Simulation summary

1. CdSr2RbF8 (No. 47): HSE06 calculated band gap 2.35 eV
2. Mo3VNa2K2O12 (No. 99): HSE06 calculated band gap 0.00 eV
3. CaB2C2 (I4/mcm), (100) surface, 10.7 Å film: HSE12 calculated band gap 2.12 eV
4. Y6AsO12 (No. 148): r2SCAN average Bader volume of Y 12.3 Å3, average Bader volume of As 6.4 Å3, average Bader volume of O 14.1 Å3
5. Zn2YbAs2(10-10) surface (No. 164), terminated by half a layer of Yb over ZnAs: r2SCAN mean in-plane tensile surface stress -0.4 N/m
6. BaHfRuO6 (P312): r2SCAN energy above the convex hull 115 meV per atom, cohesive energy Ec 5.89 eV/atom, theoretical density 6.04 g/cm^3, DFT+SOC formation energy -2.368 eV/atom
7. CoMgLa2Ba (No. 123): r2SCAN occupation n_5p per Ba atom 5.9, centre of gravity of the occupied Ba 5p states with respect to the Fermi energy -14.30 eV, occupation n_5d per La atom 2.6, centre of gravity of the occupied La 5d states with respect to the Fermi energy -1.48 eV, occupation n_4f per La atom 0.2, centre of gravity of the occupied La 4f states with respect to the Fermi energy -1.22 eV
8. Nb2PtS4Se2 (No. 12), -1.2% biaxial strain parallel to (010): rVV10 V/N 20.5 A^3/atom
9. monoclinic iron germanide: r2SCAN V/N 14.2 A^3/atom; vs observed: FeGe (P213): volume 12.89 Å³/atom (diffraction)
10. Zn2IrSc3(12-32) surface (No. 164): r2SCAN γ_surf 1.67 J/m²
11. Sr3Ca3Ga4As8 (C2): PBEsol (remark: doubtful) total (electronic + ionic) dielectric constant 21.8
12. Mn(C3H6O)2(SCN)2 (No. 2): r2SCAN+rVV10 shifted to the HSE06 gap lowest photon energy with direct absorption coefficient α_dir ≥ 1 μm⁻¹ 4.03 eV, calculated blueshift of the absorption onset from the bandgap 0.15 eV, lowest photon energy with direct absorption coefficient α_dir ≥ 10 μm⁻¹ 4.18 eV, direct contribution to the absorption coefficient at 589 nm 0.00 per μm, ideal PCE at 0.5 μm absorber thickness (direct transitions only) 0.0 %
13. BiLa3As (No. 62): r2SCAN+rVV10 saturation magnetic polarisation Js 0.067 T, electron spin polarisation at εF -12 %
14. MoAlSr4O8 (No. 65): r2SCAN+U shifted to the HSE06 gap index of refraction along a at a wavelength of 589 nm 2.22, refractive index along the b axis at 589 nm 2.11, index of refraction for c-polarized light (589 nm) 2.19
15. Cu2ZnO4 (P-1): r2SCAN effective electron mass at 2° to the b* axis 0.80 mₑ, effective electron mass at 5° to the a direction 2.0 mₑ, effective mass mn* for electrons 4° away from the c axis 2.6 mₑ
16. α-GeSe (Pnma): r2SCAN with spin–orbit coupling (remark: The undoped crystal's own electrons and holes change the coefficient by 10 μV/K or more up to 10¹⁸ per cm³ at 900 K, and the second set's often at heavier doping and lower temperature too. Those values hang on the gap, and on giving electrons and holes the same relaxation time. r2SCAN usually makes a gap too narrow. HSE06 gives these bands a gap of 1.34 eV) Seebeck coefficient at zero doping and 600 K with 1/τ(E) ∝ DOS(E) -739 uV/K, Seebeck coefficient at zero doping and 900 K with 1/τ(E) ∝ DOS(E) -470 uV/K
17. GaPoBr (No. 58): r2SCAN+rVV10 mdh* 0.58 mₑ, Nv at 300 K 1.1e+19 per cm³, E(VB) − E(VB−1) 0.00 eV
18. CaInCl3 (R3m): PET-OMAD-S (machine-learned potential) V/N 30.7 A^3/atom
19. beta-potassium carbonate, H_i: HSE06 trap level Et − Ev (+/−) 3.57 eV, trap depth Ec − Et (+/−) 2.22 eV
20. Cu4Au4Sn (I4/m): r2SCAN occupation n_3d per Cu atom 9.8, centre of gravity of the occupied Cu 3d states with respect to the Fermi energy -2.74 eV, occupation n_5d per Au atom 9.7, centre of gravity of the occupied Au 5d states with respect to the Fermi energy -4.89 eV, occupation n_5s per Sn atom 1.7, centre of gravity of the occupied Sn 5s states with respect to the Fermi energy -7.24 eV
21. Zn3Pt (No. 187): PBEsol lowest zone-center optical phonon frequency (negative if imaginary) 66.86 1/cm, ρab (phonon-limited, 300 K) 10.29 uOhm cm, c-axis ρe-ph at 300 K 7.570 uOhm cm, λ 0.375, mean free path of electrons at 300 K 11.05 nm
22. Cr2CdAcO8 (No. 119): r2SCAN+U shifted to the HSE06 gap n⊥c (λ = 589 nm) 1.82, index of refraction for c-polarized light (589 nm) 3.32
23. Nb2Fe2BiSb (Pm): r2SCAN average electron effective mass 0.40 mₑ
24. V2ScAgO7 (No. 5): r2SCAN (remark: signs depend on the cell's orientation) piezoelectric stress constant (e14) -0.32 C/m2, piezoelectric stress constant (e16) 0.27 C/m2, piezoelectric stress constant (e21) 0.18 C/m2, piezoelectric stress constant (e22) -0.24 C/m2, piezoelectric stress constant (e23) 0.11 C/m2, piezoelectric stress constant (e25) 0.03 C/m2
25. ordered GeSe0.75S0.25 (No. 2): HSE06 with spin–orbit coupling undoped Seebeck coefficient at 900 K -422 uV/K
26. Co2DyGe2 (No. 139): r2SCAN elastic shear modulus 73.8 GPa, Young's modulus 185 GPa, negative ratio of transverse to axial strain 0.25, theoretical density 9.01 g/cm^3, bulk modulus B 125 GPa, elastic anisotropy index Aᵁ 0.13
27. dysprosium gallium garnet (No. 230): r2SCAN formation energy -2.84 eV/atom
28. Ba2MgC6O6N6 (R-3), N vacancy, in equilibrium with the phases into which the crystal would decompose: r2SCAN with HSE06 band edges (remark: further charges may be stable) formation energy at the VBM for charge state +1 -0.56 eV, formation energy at the VBM for charge state 0 2.46 eV, formation energy at the VBM for charge state -1 6.55 eV
29. Mg3CaGeN4 (No. 8), V_Ge: r2SCAN with HSE06 band edges zero-phonon line (ZPL) for electron capture at q = +2 1.34 eV, structural relaxation energy after a defect of charge +2 captures an electron 0.94 eV, avg. phonon energy (e⁻ capture at q = +2) 56 meV, classical ΔEb for nonradiative electron capture at charge +2 0.04 eV
30. ZrY2S5 (No. 62): r2SCAN total (electronic + ionic) dielectric constant 18.3
31. AcNiF6 (C2/m): r2SCAN+U average Bader volume of Ni 7.0 Å3, average Bader volume of Ac 20.0 Å3, average Bader volume of F 12.3 Å3
32. ZnAgZr (No. 187): r2SCAN a 4.605 Å, lattice constant c 2.891 Å, theoretical density 8.270 g/cm^3, avg. NN distance rNN 2.736 Å, Ag–neighbour distance averaged over the 11 closest atoms 2.902 Å